Formula & Space group & System & Functional & Remark & Result & measured \\
\hline
orthorhombic Cs2KScAs2 & Ibam, #72 & - & r2SCAN+rVV10 & - & volume per atom 35.8 Å3/atom & - \\
Rb2Pt3PuS6 & Fmmm & - & r2SCAN+rVV10 & - & net spin moment 0.00 μB/atom & - \\
orthorhombic Cr2Fe3Al3 & Immm, #71 & - & DFT (r2SCAN) & - & net spin moment 0.00 μB/atom & - \\
trigonal La3Y2 & P-3m1, #164 & - & DFT (r2SCAN) & - & La–Y nearest-neighbor distance 3.67 angstrom & - \\
tetragonal CaVNiAs2 & I-4m2, #119 & - & DFT-PBEsol & - & frequency of the lowest Γ-point optical mode (negative values denote imaginary frequencies) 121.4 cm⁻¹ & - \\
tetragonal LaIrGeP & P4/nmm, #129 & - & DFT (r2SCAN) & - & La-site V_zz 4.91 ×10²¹ V/m²; EFG asymmetry parameter η at the La site 0.00; magnitude of the La quadrupole coupling constant 24.5 MHz; highest nuclear quadrupole resonance frequency of lanthanum 5.24 MHz; Ge-site V_zz 2.23 ×10²¹ V/m²; EFG asymmetry parameter η at the Ge site 0.00 & - \\
Pr3GdAl4O12 & R32 & - & DFT (r2SCAN) & - & ΔE_hull 7 meV atom⁻¹; ρ 6.86 g cm⁻³; total magnetic moment without the Pr 4f contribution 7 μB per formula unit & - \\
Na3Bi2NpTe6 & C2/m & - & r2SCAN+rVV10 & - & hole effective mass m_h* normal to the (001) plane 5.7 mₑ; m*_h,b 11 mₑ; m_h* along a 32 mₑ & - \\
tetragonal V2MoAu & P4/mmm, #123 & (110) facet, 8.8 Å film & vdW-DF3-opt1 & - & vacuum work function 4.87 eV & - \\
monoclinic Y3CmS6 & P21/m, #11 & - & DFT (r2SCAN) & - & ΔE_hull 0.0 meV atom⁻¹; cohesive energy of the solid 5.76 eV atom⁻¹; ρ 4.98 g cm⁻³; net magnetic moment 0.00 μB per formula unit; DFT+SOC formation energy -2.368 eV atom⁻¹ & - \\
hexagonal HfZn5 & P-62m, #189 & - & DFT (r2SCAN) & - & unscreened free-carrier plasma energy ħω_p 3.93 eV; smallest principal value of unscreened ħω_p 3.77 eV; energy of the lowest-lying plasmon 12.95 eV; solar energy absorption of an opaque layer 44 %; visible light transmittance of a 10 nm film 18 %; width of the energy range where the principal components of Re ε differ in sign 0.00 eV & - \\
monoclinic FeSn(PO4)2 & P21/m, #11 & - & hybrid DFT (HSE06) & - & magnitude of the largest Fe magnetic moment within atomic spheres 3.40 Bohr magnetons & - \\
monoclinic CsRbK2Cl4 & P2/m, #10 & - & BEEF-vdW & - & volume per atom 37.5 Å3/atom & - \\
cubic CoRu7 & Fm-3m, #225 & - & hybrid DFT (HSE06) & - & compression modulus 346 GPa & - \\
Zn2P2Se6 & R-3 & - & GW (G0W0@r2SCAN) & - & theoretical minimum direct band gap 2.72 eV; renormalisation factor Z at the valence-band maximum 0.77; quasiparticle renormalization factor Z at the CBM 0.79; theoretical band gap in the presence of spin-orbit coupling 2.45 eV; theoretical smallest direct gap including spin–orbit coupling (SOC) 2.63 eV & - \\
SrSi6N8 & Imm2 & neutral Si vacancy, site 4d at 0 0.37 0.49, Si-rich & DFT (r2SCAN) & - & E_f (unrelaxed) 9.51 eV; net magnetic moment change Δμ 2 Bohr magnetons & - \\
orthorhombic Ta2O5 & Cmmm, #65 & started as P2/m & revTPSS & doubtful: it includes the strain energy of another functional's geometry & energy difference ΔE with respect to the Cmmm phase -0.02 meV atom⁻¹ & - \\
monoclinic AgCr5S8 & P21/m, #11 & (001) facet, Ag-terminated, with 2 S beneath & DFT (r2SCAN) & - & magnetic moment within the atomic spheres of the uppermost Cr atoms 2.61 Bohr magnetons & - \\
cubic Cu4P6N12O & I-43m, #217 & - & BEEF-vdW & - & electronic DOS in a window of about ±0.4 eV centered on the Fermi energy 0.505 states/eV per atom; spin polarisation in the vicinity of the Fermi level -41.83 %; largest on-site spin moment 0.501 Bohr magnetons & - \\
FeZn & P4/mmm & - & DFT (r2SCAN) & - & largest site-resolved magnetic moment 2.73 Bohr magnetons; volume magnetization μ_0M 1.17 T; absolute spin polarisation at the Fermi level 38 %; energy gain of the FM state over the most stable alternative spin configuration 49 meV per magnetic atom & - \\
Ni2(SO4)3 & R-3 & - & hybrid DFT (HSE06) & - & theoretical minimum direct band gap 1.03 eV & - \\
orthorhombic TaW2Si6 & C222, #21 & - & DFT (r2SCAN) & - & Ta 5d orbital occupancy per atom 4.6; centre of gravity of the occupied Ta 5d states with respect to the Fermi energy -3.41 eV; W 5d orbital occupancy per atom 5.4; centre of gravity of the occupied W 5d states with respect to the Fermi energy -3.55 eV; Si 3p orbital occupancy per atom 2.7; centre of gravity of the occupied Si 3p states with respect to the Fermi energy -5.30 eV & - \\
carobbiite (KF) & - & - & revPBE+D3 & - & volume per atom 19.8 Å3/atom & volume 19.11 Å³/atom (diffraction) \\
rhombohedral ZnAlPSe & R3m, #160 & - & hybrid DFT (HSE06) & - & theoretical energy band gap 2.93 eV & - \\